Simulation summary

Crystal; Symmetry; Method; Remark; Result; expt.
glassy 64.8HfO2-25.3SiO2-9.9Y2O3 (mol%); -; r2SCAN+rVV10; a learned potential made the glass; "phonon contribution to the entropy at 300 K 2.29 k_B per atom; zero-point energy per atom 74.9 meV atom⁻¹"; -
AlPt2Ba; R-3m; DFT (r2SCAN); -; "distance to the convex hull 38 meV atom⁻¹; cohesive energy Ec 5.21 eV/atom; DOS at EF 0.37 per eV per atom; unrenormalised electronic heat capacity coefficient 3.44 mJ/(mol K²); mass per unit volume 9.79 g/cm3; ΔHf (incl. SOC) -0.924 eV/atom"; -
lithia (Li2O); P42/mnm; DFT (r2SCAN); -; "vibrational entropy at 50 K 0.9 J/(mol K); vibrational entropy at 100 K 5.7 J/(mol K); vibrational entropy at 200 K 22.5 J/(mol K); vibrational entropy at 298 K 40.5 J/(mol K); vibrational entropy at 600 K 83.4 J/(mol K); vibrational entropy at 1000 K 119.4 J/(mol K)"; Li2O (cubic, Fm-3m): standard entropy = 37.6 J/(mol K) (298.15 K)
glassy 46.9HfO2-29.6ZrO2-13Ta2O5-10.5Nb2O5 (mol%); -; r2SCAN+rVV10; a learned potential made the glass; "phonon contribution to the entropy at 300 K 2.36 k_B per atom; zero-point energy per atom 69.8 meV atom⁻¹"; -
ordered In0.2Ga0.4Al0.4; C2/m; DFT (r2SCAN); -; "distance to the convex hull 67 meV atom⁻¹; cohesive energy Ec 2.98 eV/atom; DOS at EF 0.32 per eV per atom; unrenormalised electronic heat capacity coefficient 0.76 mJ/(mol K²); mass per unit volume 5.12 g/cm3"; -
Sn3Pd; Cmcm; DFT (r2SCAN); -; "distance to the convex hull 156 meV atom⁻¹; cohesive energy Ec 3.57 eV/atom; DOS at EF 0.43 per eV per atom; unrenormalised electronic heat capacity coefficient 4.08 mJ/(mol K²); mass per unit volume 8.23 g/cm3; ΔHf (incl. SOC) -0.090 eV/atom"; -
Mo6Fe7 mu phase; -; PBEsol+DMFT; -; Sommerfeld constant 87.46 mJ/(mol K²); -
Pd2ThGd; Amm2; DFT (r2SCAN); -; "distance to the convex hull 0.0 meV atom⁻¹; cohesive energy Ec 5.36 eV/atom; DOS at EF 0.72 per eV per atom; unrenormalised electronic heat capacity coefficient 6.84 mJ/(mol K²); mass per unit volume 10.55 g/cm3; ΔHf (incl. SOC) -0.831 eV/atom"; -
RuNiCo; P3m1; PBEsol+DMFT; -; Sommerfeld constant 23.151 mJ/(mol K²); -
Ga5Ni3Sc2; Cmc21; PBEsol+DMFT at 600 K with a fixed double counting; -; "smaller of the magnetic-ion shares of the valence and conduction band edge states in DMFT, taken as 0 when no gap exists or a wide band sets it 0.00 %; electronic heat capacity coefficient by DMFT 10.5 mJ/(mol K²)"; -
PaPd3Na4O8; C2/m; DFT (r2SCAN); -; "distance to the convex hull 85 meV atom⁻¹; cohesive energy Ec 4.58 eV/atom; DOS at EF 0.06 per eV per atom; unrenormalised electronic heat capacity coefficient 2.4 mJ/(mol K²); mass per unit volume 6.07 g/cm3; ΔHf (incl. SOC) -1.736 eV/atom"; -
Mg2Si2P3As; C2; PET-OMAD-S (machine-learned potential); -; "lowest zone-center optical phonon frequency (negative if imaginary) 95.20 cm-1; αV/3 (300 K) 4.671 ×10⁻⁶ K⁻¹; macroscopic Grüneisen parameter at 300 K 0.573; Cp(300 K) 170.56 J/(mol K); S_298.15 198.40 J/(mol K)"; -
Lu2PtO5; P3m1; PET-MAD, harmonic, at constant volume, on a structure that the potential relaxed and DFT didn't; -; harmonic vibrational heat capacity at T = 298 K using a machine-learning force field (MLFF) 155.2 J/(mol K); -
face-centered cubic platinum (Pt); -; PET-OMAD-S (machine-learned potential); -; "αV/3 (300 K) 9.466 ×10⁻⁶ K⁻¹; macroscopic Grüneisen parameter at 300 K 2.796; Cp(300 K) 24.75 J/(mol K); S_298.15 40.45 J/(mol K)"; linear thermal expansion coefficient = 8.9 10⁻⁶/K (298 K, bulk), Grüneisen parameter = 2.54 (fcc), heat capacity = 26.1 J/(mol K) (fcc, 293 K), standard entropy = 41.6 J/(mol K) (298.15 K, evaluated compilation)
RhCoMn6; P4/mmm; DFT (r2SCAN); -; "distance to the convex hull 50 meV atom⁻¹; cohesive energy Ec 3.89 eV/atom; DOS at EF 0.48 per eV per atom; unrenormalised electronic heat capacity coefficient 8.96 mJ/(mol K²); mass per unit volume 7.62 g/cm3"; -
BaDy2MnO5; Pnma; r2SCAN+U; -; "vibrational entropy at 50 K 19.8 J/(mol K); vibrational entropy at 100 K 65.7 J/(mol K); vibrational entropy at 200 K 154.8 J/(mol K); vibrational entropy at 298 K 225.9 J/(mol K); vibrational entropy at 600 K 368.1 J/(mol K); vibrational entropy at 1000 K 479.7 J/(mol K)"; -